* BaMgPt₂Sn (#119), 119Sn Mössbauer parameters: r²SCAN Sn isomer shift relative to CaSnO₃ or SnO₂ 1.77 mm/s, Sn Mössbauer ΔEQ 0.27 mm/s, Vzz(Sn) -3.22 ×10²¹ V/m², electric field gradient asymmetry η at the tin nucleus 0.00
* Mg2Ti3GaO8 (R-3m), on the lattice of Mg2Al3GaO8: PBEsol+DMFT maximum dynamically screened moment of a d shell in the paramagnetic state 0.368 μ_B, largest unscreened (instantaneous) d-shell local moment 1.352 μ_B, ratio of the quasiparticle effective mass to the band mass 1.677
* HgAlGaSe2 (C2/m): HSE theoretical band gap 1.84 eV
* Ag2CdGeTeSe3 (Cm): r2SCAN+SOC (remark: The undoped crystal's own electrons and holes change the coefficient by 10 μV/K or more up to 10¹⁸ per cm³ at 300 K, up to 10¹⁹ at 600 K and up to 10²⁰ at 900 K, and the second set's often at heavier doping and lower temperature too. Those values, of which some even have their sign reversed, hang on the gap, and on giving electrons and holes the same relaxation time. r2SCAN usually makes a gap too narrow. HSE06 gives these bands a gap of 0.65 eV) S (undoped, third-best conducting axis, 300 K) -256 μV K⁻¹, S (undoped, third-best conducting axis, 600 K) -161 μV K⁻¹, S (undoped, third-best conducting axis, 900 K) -161 μV K⁻¹
* Mg₃Ir₅B₂ (#127): r²SCAN Vzz(B) 0.42 ×10²¹ V/m², abs(CQ) for B 0.414 MHz, highest-frequency B NQR line 0.207 MHz
* TaNbPt14 (P4/mmm): r²SCAN unscreened Drude plasma frequency ħω_p 4.66 eV, lowest of the three principal unscreened plasma energies 3.56 eV, quasi-static Q_LSPR (−ε1/ε2) at 633 nm 0.33, solar absorptance of an opaque sample 32 %, light transmittance τv of a 10 nm layer 13 %, spectral extent of optical hyperbolicity 0.00 eV
* K₂AgCl₄ (#123): r2SCAN+rVV10 energy above the convex hull 33 meV per atom, cohesive energy per atom 3.03 eV/atom, density 2.68 g/cc
* NaMgAl(SO₄)₃ (#161): r²SCAN enthalpy of formation -2.04 eV/atom
* KCuHfS₃ (#63): r²SCAN modulus of rigidity (G) 29.1 GPa, modulus of elasticity 71.9 GPa, Poisson's ratio 0.24, density 4.90 g/cc, bulk modulus under hydrostatic loading 40.6 GPa, universal anisotropy index (5G_V/GR + KV/KR − 6) 2.1
* Ac₂CoPuO₈ (#2): r2SCAN+U energy above the convex hull 96 meV per atom, density 8.07 g/cc, SOC-corrected formation energy -2.775 eV/atom
* α-titanium aluminum carbide 312, (0001) face, outermost layer Ti, subsurface C: r²SCAN work function φ 4.71 eV
* Ba5Bi2OSe (P4/mmm): r²SCAN Debye temperature from elastic constants 186.5 K
* Fe3Al2Ge3 (P-1): r²SCAN number of 4p electrons per germanium atom in filled states 2.8, normalized first moment of the occupied Ge 4p projected density of states about EF -4.40 eV
* ScTi₃Mo₂Al₂ (#115): GGA-PBEsol bulk elastic modulus 145 GPa
* quadruple perovskite PrCu₃Fe₄O₁₂: r2SCAN+U phonon cutoff frequency 631 cm⁻¹, highest longitudinal-optic mode frequency at the Brillouin zone centre 598 cm⁻¹, DOS-weighted average phonon frequency ωav 362 cm⁻¹, θD (from mean phonon frequency) 694 K, width of the widest forbidden frequency range between phonon bands 14 cm⁻¹, E_ZPE 67.3 meV per atom
* Mg₂Au₃Zn₄ (#12): r²SCAN V/N 15.9 A^3/atom
* Zr₄Rh₃Au (#44): r²SCAN bulk elastic modulus 158 GPa
* Rb₅SI₂Br (#63): r2SCAN+rVV10 energy above the convex hull 44 meV per atom, cohesive energy per atom 2.86 eV/atom, density 3.39 g/cc, SOC-corrected formation energy -1.559 eV/atom
* NH₄Au(SCN)₂ (#15): HSE theoretical lowest direct bandgap 3.51 eV, theoretical band-gap energy (incl. SOC) 3.31 eV, theoretical minimum direct band gap with spin-orbit coupling 3.31 eV
* CuPtAsSe₂ (#36): r²SCAN partial DOS of Cu 3d states at EF per eV and Cu atom 0.062, partial DOS of Pt 5d states at EF per eV and Pt atom 0.11, partial DOS of As 4s states at EF per eV and As atom 0.032, partial DOS of As 4p states at EF per eV and As atom 0.045, partial DOS of Se 4p states at EF per eV and Se atom 0.098
* cubic perovskite strontium germanate: HSE theoretical lowest direct bandgap 2.80 eV, theoretical band-gap energy (incl. SOC) 2.07 eV, density 6.32 g/cc, E_compound − E_competing phases 123 meV per atom; vs experiment: smallest direct gap = 3.5 eV (cubic perovskite), band gap = 2.7 eV (cubic perovskite); SrGeO3 (triclinic, P-1): density = 4.47 g/cm³ (direct density measurement)
* Zr₂GePTe₂ (#115), lattice parameters set to Zr₂GeAsTe₂ values: MS-PBEl density of states N(E) averaged over approximately EF ± 0.2 eV 0.307 states/eV per atom
* Pd₆AuAl₂ (#69): r²SCAN reflectivity at 450 nm 52 %, reflectivity at 550 nm 58 %, reflectivity at 633 nm 62 %, reflectivity at 650 nm 63 %
* orthorhombic barium germanate: r²SCAN VB1–VB2 splitting 0.00 eV